Computed values

| crystal | symmetry | case | theory | remark | result | experiment |
|---|---|---|---|---|---|---|
| La₂Nb₂N₅ | C2/m, #12 | - | r2SCAN meta-GGA | - | theoretical band gap 0.0 eV | - |
| Rb2La2CeS6 | C2/m | - | r2SCAN+rVV10 | - | theoretical band gap 1.4 eV | - |
| Cu₂Au₃Al | Cmmm, #65 | - | r2SCAN meta-GGA | - | plasma frequency 7.61 eV; rms Fermi velocity 11.0 ×10⁵ m/s; resistivity times mean free path 9.58 ×10⁻¹⁶ Ω m²; lowest plasma frequency 7.43 eV; highest plasma frequency 7.71 eV; resistivity times mean free path along best axis 9.16 ×10⁻¹⁶ Ω m² | - |
| LiSrMgSn₂ | I4̄m2, #119 | - | r2SCAN meta-GGA | - | theoretical band gap 0.0 eV | - |
| GaN channel with an a-Al₀.₆B₀.₄O₁.₅ dielectric | - | - | r2SCAN meta-GGA | a learned potential made the glass | insulator density 2.361 g/cm³; insulator's optical permittivity 2.344 | - |
| ThC | P63/mmc | - | r2SCAN meta-GGA | - | volume 19 Å³/atom | ThC (Fm-3m): volume 24.46 Å³/atom (diffraction) |
| InZr₃F₁₃ | P3̄m1, #164 | - | r2SCAN+rVV10 | - | density 4.32 g/cm³; energy above competing phases 47 meV/atom; cohesive energy 5.67 eV/atom | - |
| LiCd₂GaS₄ | I4̄2m, #121 | - | HSE06 hybrid DFT | - | energy of formation -0.9 eV/atom | - |
| CsTl2TaO4 | Cm | - | DFT (PBEsol) | - | energy of formation -1.8 eV/atom | - |
| PdCuGa₂ | Fm3̄m, #225 | - | r2SCAN meta-GGA | - | lowest optical phonon at the zone centre (negative if imaginary) 107.0 cm⁻¹ | - |
| YCu3S3 | P-31m | - | r2SCAN meta-GGA | - | mean electron mass 1.00 m_e | - |
| Mg₂Au₂Sb | P4/mbm, #127 | - | r2SCAN meta-GGA | - | unscreened plasma energy of free electrons 6.91 eV; least unscreened plasma energy over polarisations 5.98 eV; lowest plasmon 10.20 eV; plasmonic quality −ε1/ε2 at 633 nm 0.53; sunlight absorbed by an opaque piece 23 %; daylight through a 10 nm film 15 % | - |
| SnBiSbTe4 | - | neutral Sn vacancy (site 2 of 2) in a sheet, 28-atom cell | BLYP | - | work function 4.9 eV | - |
| Cs₂PbF₅ | Immm, #71 | - | r2SCAN meta-GGA | - | nearest neighbours (Pb–F) 2.23 Å; nearest neighbours (Cs–F) 2.97 Å | - |
| CaCuSF | P4/nmm, #129 | free carriers (electrons) | HSE06 + spin-orbit coupling | - | Seebeck coefficient at 600 K (doping 1e+18 per cm³) -457 μV/K; Seebeck coefficient at 600 K (doping 1e+19 per cm³) -264 μV/K; Seebeck coefficient at 600 K (doping 1e+20 per cm³) -101 μV/K | - |
| CaSc | P4/nmm | - | r2SCAN meta-GGA | - | plasma frequency 2.55 eV; rms Fermi velocity 3.04 ×10⁵ m/s; resistivity times mean free path 24.3 ×10⁻¹⁶ Ω m²; lowest plasma frequency 1.44 eV; highest plasma frequency 2.96 eV; resistivity times mean free path along best axis 18.3 ×10⁻¹⁶ Ω m² | - |
| In₂Ga₄PAs₅ | Pmm2, #25 | uniaxial strain ε = -2.4% along [001] | HSE06 hybrid DFT | - | theoretical band gap 1.1 eV | - |
| MgHfN2 | I41/amd | - | HSE06 + spin-orbit coupling | - | undoped conductivity over relaxation time (a, 900 K) 0.00016 ×10¹⁸ per Ω m s; undoped conductivity over relaxation time (c, 900 K) 5.3e-05 ×10¹⁸ per Ω m s | - |
| Pb₅S₄Se | C2/m, #12 | - | B1WC | - | theoretical band gap 0.9 eV | - |
| NdMgGa | P6̄2m, #189 | - | r2SCAN meta-GGA | - | electrons per atom (filled shells, Nd 5d) 2.3; band centre from the Fermi level (filled shells, Nd 5d) -1.76 eV; electrons per atom (filled shells, Ga 4s) 1.3; band centre from the Fermi level (filled shells, Ga 4s) -6.27 eV; electrons per atom (filled shells, Ga 4p) 2.9; band centre from the Fermi level (filled shells, Ga 4p) -1.70 eV | - |
| NbRu5Si4 | P4/mmm | (110) surface, 6.2 Å film | DFT (PBEsol) | - | work function 4.8 eV | - |
| Rb3As2 | C2/c | - | mBEEF | - | density of states within about 0.4 eV of the Fermi level 0.875 states/eV per atom | - |
| La₃MnSe₆ | Cmc2₁, #36 | - | r2SCAN+rVV10 | - | states at the Fermi level per eV per atom of its element (La 5d) 0.10; states at the Fermi level per eV per atom of its element (La 4f) 0.049; states at the Fermi level per eV per atom of its element (Mn 3d) 0.82; states at the Fermi level per eV per atom of its element (Se 4p) 0.51 | - |
| HfNi₂Si₃ | I4/mmm, #139 | - | r2SCAN, from the optical spectrum | - | plasma energy of the free electrons 3.78 eV | - |